According to hybrid DFT (HSE06), cubic Ba2 Li2 O3 [I2_13] has a net spin moment of 0.00 μB per atom.
At the DFT (r2SCAN) level, orthorhombic potassium niobium oxide [Ima2] shows a V/N of 15.6 A^3/atom. Experimentally, KNbO3 (P4mm) has a volume of 12.98 Å³/atom (diffraction).